Calculated properties

CO2 (space group P42/mnm) was studied in PBEsol+D3(BJ) (remark: without LO-TO splitting), where its maximum zone-center phonon frequency (no LO-TO splitting) equals 2332 cm-1. Experiment gives CO2 (alpha-CO2 (cubic), Pa-3) a highest zone-centre phonon of 2344 cm⁻¹ (film, 65 K, infrared transmission spectroscopy).
FeKO₄P (space group P2₁/c, No. 14) was studied in r2SCAN+U, where its modulus of elasticity in shear equals 21 GPa and its modulus of elasticity equals 55 GPa.
wurtzite ZnTe (space group P63mc) (-1.2% biaxial strain in the (0001) plane) was studied in GW (G0W0@r2SCAN), where its calculated VBM–CBM gap equals 2.50 eV. In the lab, ZnTe (P63mc) shows a band gap of 2.3 eV (nanostructure, micro-photoluminescence of single nanowires at room temperature).
Ag₄AlMg (space group Amm2, No. 38) was studied in r2SCAN, where its mean atoms-in-molecules (AIM) basin volume for Mg equals 6.0 Å3, its mean atoms-in-molecules (AIM) basin volume for Ag equals 20.7 Å3 and its mean atoms-in-molecules (AIM) basin volume for Al equals 13.4 Å3.
Within r2SCAN with HSE06 band edges, Zr2Cu on 3C-SiC(001) (remark: this method failed its lab check) is found to have a Schottky barrier height for electrons of 0.13 eV and a Schottky barrier height for holes of 2.09 eV.
CrF₆W (space group R-3, No. 148) was studied in r2SCAN+U and HSE06, where its static relative permittivity equals 5.0.
melt-quenched amorphous Ge₃₇Sb₁₉Se₄₄ was studied in r2SCAN+rVV10 (remark: a learned potential made the glass), where its mean Born charge of Ge equals 1.78 e, its mean Born charge of Sb equals 1.27 e and its mean Born charge of Se equals -2.05 e.
Co₅Ga₂Mn (space group I4/mmm, No. 139) was studied in the RPA on formation and cohesion (on r2SCAN's orbitals), where its atomisation energy per atom within the random phase approximation (RPA) equals 3.68 eV atom⁻¹.
Within r2SCAN+rVV10, Ba₂ScSe₆Ta (space group R-3m, No. 166) is found to have a position of the reflectivity dip of 470 nm and a minimum reflectance of the dip of 23 %.
MgO₄Ru (space group Pnc2, No. 30) was studied in r2SCAN, where its EFG tensor eigenvalue Vzz for Mg equals -0.95 ×10²¹ V/m², its asymmetry parameter of the electric field gradient at Mg equals 0.35, its Mg NQCC (absolute value) equals 4.56 MHz, its max. NQR freq. (Mg) equals 1.34 MHz, its EFG tensor eigenvalue Vzz for Ru equals -12.6 ×10²¹ V/m² and its asymmetry parameter of the electric field gradient at Ru equals 0.61.
Within PBEsol, GeInLiSe₄ (space group I-4, No. 82) is found to have a me* of 0.16 m_e.
CoNbRu (space group P6₃/mmc, No. 194) was studied in AM05, where its density of states within about 0.2 eV of the Fermi energy equals 0.736 states/eV per atom.
cubic BaFeO₃ (space group Pm-3m, No. 221) was studied in r2SCAN (remark: doubtful), where its lowest optical-branch frequency at the BZ center (negative for an imaginary mode) equals 49.43 cm-1.
Within HSE06 with spin–orbit coupling, electrons as charge carriers in potassium fluoroselenite (KSeO₂F) (space group P2₁/m, No. 11) is found to have a Seebeck coefficient S at T = 600 K and doping concentration 1e+18 cm⁻³ of -732 μV K⁻¹, a Seebeck coefficient S at T = 600 K and doping concentration 1e+19 cm⁻³ of -533 μV K⁻¹, a Seebeck coefficient S at T = 600 K and doping concentration 1e+20 cm⁻³ of -336 μV K⁻¹ and a Seebeck coefficient S at T = 600 K and doping concentration 1e+21 cm⁻³ of -152 μV K⁻¹.
Pd₂Sc₂Zn₃ (space group C2/m, No. 12) was studied in r2SCAN, where its bare intraband plasma frequency ħω_p equals 4.47 eV, its unscreened plasma energy (minimum over polarisation directions) equals 3.64 eV, its lowest volume plasmon energy Ep equals 12.59 eV, its quasi-static Q_LSPR (−ε1/ε2) at 633 nm equals 0.44, its αs (opaque sample) equals 37 % and its luminous transmittance T_lum for a 10 nm thin film equals 33 %.
Al₂B₂MoNb₃ (space group P3m1, No. 156) was studied in PBEsol, where its lowest optical-branch frequency at the BZ center (negative for an imaginary mode) equals 84.64 cm-1.
Within r2SCAN+rVV10, AgFrPaSe₃ (space group Cmcm, No. 63) is found to have a me* of 7.50 m_e.
C₁₀H₆Tl₂F₄N₄ (space group C2/m, No. 12) was studied in HSE06+D3, where its ⟨dNN⟩ (Tl site, 4-fold coordination) equals 2.117 angstrom.
CuMgNiSc (space group F-43m, No. 216) was studied in r2SCAN, where its CIELAB lightness L* equals 75, its a* (CIELAB colour) equals 5, its b* equals 4 and its CIELAB chroma C* equals 6.
Ge vacancy in GaGeTe (space group R-3m) was studied in HSE06, where its acceptor ionization energy (0/1−) equals 0.03 eV, its (0/1−) acceptor level below the conduction band equals 0.87 eV, its (1−/2−) double acceptor level above the valence band equals 0.10 eV and its (1−/2−) double acceptor level below the conduction band equals 0.80 eV.
Within r2SCAN, AsSO5 (space group P-1) is found to have a volume per atom of 12.2 Å³/atom.
Within r2SCAN, NiP₄Si₃ (space group I-42m, No. 121) is found to have a hole effective mass mh* in the (001) plane of 0.37 m_e and a hole effective mass along the c axis of 0.34 m_e.
Within PBEsol+DMFT, In₃Nb (space group I4/mmm, No. 139) is found to have a highest long-lived on-site d-electron moment in the paramagnetic (PM) phase of 0.103 μ_B, a maximum equal-time d-shell moment of 1.770 μ_B and a quasiparticle mass renormalisation of 1.131.
Pd₂PtSe₄ (space group Imma, No. 74) was studied in r2SCAN, where its E_f equals -0.36 eV atom⁻¹.